DFT results

Pm-3m PrMg(100) on Pnma Ca2SiO4(100) by r2SCAN+rVV10 → shortest interfacial contact distance 2.50 Å, interfacial dipole energy 2.11 eV
amorphous arsenic-antimony-tellurium (33 at.% As, 32 at.% Sb and 35 at.% Te) by r2SCAN+rVV10 (remark: a learned potential made the glass) → mass density ρm 5.67 g/cm³
AlCu3Ti2 (Cmmm), (010) face, 6.3 Å film by TASK → density of states within about 0.2 eV of the Fermi energy 0.578 states/eV per atom, spin polarisation of the electronic states near the Fermi level 15.66 %, maximum spin magnetic moment on a single atom 0.850 μB
KCsH2O2 (P1) by r2SCAN → mean atomic volume 16.8 Å^3/atom
BaIrP (P213) by PBEsol + SOC → Tc (μ* = 0.10) 0.39 K, Tc (μ* = 0.16) 0.00 K
Pt5NiTe12 (C2/m) by r2SCAN+rVV10 → Ni 3d electron count per atom (filled states) 8.8, nickel 3d band centre (filled states only, Fermi level at zero) -2.62 eV, Pt 5d electron count per atom (filled states) 8.8, platinum 5d band centre (filled states only, Fermi level at zero) -4.36 eV, Te 5s electron count per atom (filled states) 1.9, tellurium 5s band centre (filled states only, Fermi level at zero) -11.91 eV
HfNi4Pd (F-43m) by r2SCAN → Ni–Ni nearest-neighbor distance 2.36 Å, Hf–Ni nearest-neighbor distance 2.78 Å, Ni–Pd nearest-neighbor distance 2.78 Å
a-Y2O3, Y-site Yb by HSE06 (remark: this method failed its lab check; a learned potential made the glass; the carrier often lies away from the defect) → σ of ε(+1/0) − E_VBM over sites 0.26 eV
C15H20BrNO3 (P2_1) by r2SCAN+rVV10 → main component Vzz of the EFG tensor at N -8.86 ×10²¹ V/m², electric field gradient asymmetry η at the nitrogen nucleus 0.05, absolute value of eQV_zz/h at the nitrogen nucleus 4.38 MHz, highest zero-field quadrupole resonance frequency of the N nuclei 3.34 MHz, main component Vzz of the EFG tensor at Br 73.7 ×10²¹ V/m², electric field gradient asymmetry η at the bromine nucleus 0.13
GaAgSi2As2P2 (C2), (010) face by r2SCAN (remark: may be polar) → surface energy per unit area 0.82 J m⁻²
lanthanum zirconium oxide (La2Zr2O7) (P2_1) by r2SCAN → mean atomic volume 14.4 Å^3/atom; vs expt.: La2Zr2O7 (Fd-3m): volume = 14.26 Å³/atom (diffraction)
MoBa3O6 (R-3) by r2SCAN → B0 86 GPa
C4H7N3O2S (P2/c) by r2SCAN+rVV10 → main component Vzz of the EFG tensor at S 21.5 ×10²¹ V/m², electric field gradient asymmetry η at the sulfur nucleus 0.56, absolute value of eQV_zz/h at the sulfur nucleus 36.1 MHz, highest zero-field quadrupole resonance frequency of the S nuclei 19.0 MHz
Ru2LaSrGe2 (P4mm) by r2SCAN → ΔEf -0.63 eV/atom
lanthanum diantimonide (LaSb2) (Cmce), (101) face, La termination above Sb by r2SCAN+rVV10 → surface energy per unit area 0.79 J m⁻²
BaAu5In (R-3m) by r2SCAN → main component Vzz of the EFG tensor at In -13.0 ×10²¹ V/m², electric field gradient asymmetry η at the indium nucleus 0.00, absolute value of eQV_zz/h at the indium nucleus 243 MHz, highest zero-field quadrupole resonance frequency of the In nuclei 40.5 MHz
WSe4Cl (P-1) by r2SCAN+rVV10 → average partial charge on tungsten by Bader partitioning 1.35 e, average partial charge on selenium by Bader partitioning -0.20 e, average partial charge on chlorine by Bader partitioning -0.55 e
MnLaGe (Pmmn), spins up-down-up-down by HISS → magnetization M 0.00 μ_B/atom
I4/mmm CaO2(001) on Pca21 ZrO2(100) by r2SCAN+rVV10 with HSE06 band edges → barrier height for holes going from CaO2 to ZrO2 0.77 eV
VNiMg30O32 (P4/mmm), at 600 K by r2SCAN+U → 50% quantile of the κL-weighted phonon frequency distribution 74 cm⁻¹, 90% quantile of the κL-weighted phonon frequency distribution 330 cm⁻¹
ZnRh2Cr (P4/mmm) by r2SCAN → elastic stiffness C11 249 GPa, elastic stiffness C12 184 GPa, elastic stiffness C13 165 GPa, elastic stiffness C33 273 GPa, elastic stiffness C44 125 GPa, elastic stiffness C66 133 GPa
Ta7Nb (Pmmm) by HSE06 → computed electronic band gap 0.00 eV
MgCeTlBr6 (P-31c) by r2SCAN+U → ΔEf -1.76 eV/atom
Al2Ti6Ge (P-62m) by r2SCAN → Ti–Ge nearest-neighbor distance 2.56 Å, Ti–Al nearest-neighbor distance 2.69 Å